Crystal, Space group, System, Functional, Remark, Result, experimental value
In2GaAsP2, No. 44, -, r2SCAN, -, lowest optical phonon at the zone centre (negative if imaginary) 69.85 cm⁻¹; mean lattice thermal conductivity at 300 K 29.11 W/(m K); mean lattice thermal conductivity at 300 K with a single isotope of each element 29.35 W/(m K), -
K3BP2, No. 15, -, r2SCAN and r2SCAN+rVV10, -, electronic permittivity 4.05; ionic permittivity 4.04; refractive index 2.01; birefringence 0.478; reflectance below the gap 0.113; electronic polarisability 20.5 Å³ per formula unit, -
Sc-Co-Au compound Sc4Co3Au, No. 123, -, r2SCAN, -, volume 16.5 Å³ per atom, -
Cu2HfTe2S, C2/m, -, r2SCAN with HSE06 band edges, -, p type limit above valence band -0.59 eV; n type limit below conduction band 0.15 eV, -
Cs2PuAs2O6, No. 12, -, HSE06, -, calculated band gap 2.63 eV, -
Hg(NO3)I, No. 62, -, r2SCAN+rVV10, -, energy of formation -0.38 eV per atom, -
AgAuGa2O4, C2, -, MGGAC, -, mean electron mass 0.49 electron masses, -
Hg2CdZnS4 (mercury cadmium zinc sulfide), No. 121, conduction electrons, HSE06 + spin-orbit coupling, -, Seebeck coefficient at 600 K (doping 1e+18 per cm³) -327 μV/K; Seebeck coefficient at 600 K (doping 1e+19 per cm³) -149 μV/K; Seebeck coefficient at 600 K (doping 1e+20 per cm³) -47 μV/K, -
Mg(NH3)2Cl2, No. 74, -, r2SCAN+rVV10 shifted to the HSE06 gap, -, refractive index at long wavelengths 1.62; electronic permittivity 2.62; refractive index at 589 nm 1.64; birefringence at long wavelengths 0.038; birefringence at 589 nm 0.038; Abbe number 57, -
Rb2SrNpO4 (rubidium strontium neptunium oxide), No. 10, -, r2SCAN+U, -, other spins edge below the valence band top 1.59 eV; other spins edge above the conduction band bottom 0.28 eV, -
GdNi2O4 (gadolinium nickel oxide), No. 227, -, r2SCAN+U, -, reflectance (450 nm) 5 %; reflectance (550 nm) 23 %; reflectance (633 nm) 30 %; reflectance (650 nm) 29 %, -
Pd-Pt-Zn compound Pd2Pt5Zn2, No. 12, -, r2SCAN, -, absorption of a small sphere in water (400 to 700 nm) 14 μm²/μm³; absorption of a small sphere in water (700 to 1350 nm) 3.2 μm²/μm³, -
Sr7Zr(BO3)6, No. 148, -, r2SCAN, -, electron Frohlich coupling 5.11; electron polaron binding 301 meV; hole Frohlich coupling 12.4; mean longitudinal polar phonon 54 meV, -
MgPt3B (magnesium platinum boride), No. 166, -, r2SCAN, -, reflectance (450 nm) 56 %; reflectance (550 nm) 54 %; reflectance (633 nm) 56 %; reflectance (650 nm) 57 %, -
Mg2In2BrCl5, No. 139, -, PBEsol, doubtful: the cell and its end members may not have kept one structure, energy of mixing from MgInCl3 and MgInBr3 in the Pm-3m structure 0.888 meV/atom, -
CaWO4 (calcium tungsten oxide), No. 141, -, r2SCAN, -, nearest neighbours (W–O) 1.78 Å; nearest neighbours (Ca–O) 2.35 Å, -
Hf-Cu-Ga-Al compound HfCuGaAl, No. 47, -, r2SCAN, -, interband ε2 (0.5 eV) 20; interband ε2 (0.75 eV) 20; interband ε2 (1 eV) 21; interband ε2 (1.25 eV) 19; interband ε2 (1.5 eV) 17; interband ε2 (2 eV) 17, -
Cs2CuAuH6 (cesium copper gold hydride), No. 139, -, r2SCAN, -, "electrons per atom (filled shells, Cs 5p) 6.0; band centre from the valence band top (filled shells, Cs 5p) -8.34 eV; electrons per atom (filled shells, Cu 3d) 9.8; band centre from the valence band top (filled shells, Cu 3d) -0.92 eV; electrons per atom (filled shells, Au 5d) 9.5; band centre from the valence band top (filled shells, Au 5d) -4.65 eV", -
MgMn6Nb4O18 (magnesium manganese niobium oxide), No. 143, -, r2SCAN+U, -, other spins edge below the valence band top 0.11 eV; other spins edge above the conduction band bottom 1.23 eV, -
"I41/amd Sn(100) on Fm-3m Ir(110), lattice match 4", -, -, r2SCAN+rVV10, -, work of separation 3.85 J/m²; shortest distance across 2.63 Å; contact potential -1.03 eV, -
TlPdInF6, C2, -, r2SCAN, -, energy above hull 104 meV/atom; cohesive energy 3.62 eV/atom; density 5.27 g/cm³; formation energy with spin-orbit coupling -2.056 eV/atom, -
CsCuS (cesium copper sulfide), No. 63, -, r2SCAN+rVV10, -, rms displacement along one axis at 298 K (Cs) 0.172 Å; rms displacement along one axis at 298 K (Cu) 0.153 Å; rms displacement along one axis at 298 K (S) 0.168 Å, -
c-BP, -, germanium incorporated on the boron sublattice, r2SCAN with HSE06 band edges, further charges may be stable, transition level above valence band (+1/0) 1.91 eV; transition level below conduction band (+1/0) 0.05 eV, -
LaF, P-3m1, no spin, r2SCAN, -, energy of formation -2.94 eV per atom, -
Ni3Sn, P63/mmc, -, PBEsol, -, resistivity from phonons at 300 K (in the basal plane) 16.35 μΩ cm; resistivity from phonons at 300 K (along c) 6.479 μΩ cm; electron-phonon coupling constant λ 0.148; electrons' mean free path at 300 K 12.93 nm, "resistivity = 6.5 μΩ cm (single crystal, 300 K, resistivity with current along c)"
TaIr, Pnma, -, HSE06, -, density of states within about 0.2 eV of the Fermi level 0.288 states/eV per atom, -
glassy 96.9SiO2·3.1La2O3, -, -, r2SCAN+rVV10, a learned potential made the glass; the cells have voids, electronic dielectric constant 2.21; static dielectric constant 4.44, -
C10H6S2, No. 2, external pressure of 0.5 GPa, HSE06+D3, -, lattice constant a 5.701 Å; lattice constant b 7.608 Å; lattice constant c 9.495 Å; density 1.579 g/cm³; mean distance to the nearest neighbour 1.220 Å, -
AlVO4 (aluminum vanadium oxide), No. 152, temperature: 300, r2SCAN, -, lattice thermal conductivity along c at 300 K by the Boltzmann equation in r2SCAN 2.65 W/(m K), -
V-Mn-Al compound VMnAl, No. 107, -, PBEsol, -, density of states within about 0.2 eV of the Fermi level 0.919 states/eV per atom; mean Fermi velocity 2.271 10⁵ m/s, -
CsSrPrBr6 (cesium strontium praseodymium bromide), No. 163, -, r2SCAN+rVV10, 4f levels left out, calculated least direct gap 4.92 eV, -
HfScLiCuSn4, No. 25, -, AM05, doubtful: it includes the strain energy of another functional's geometry, energy of formation -0.33 eV per atom, -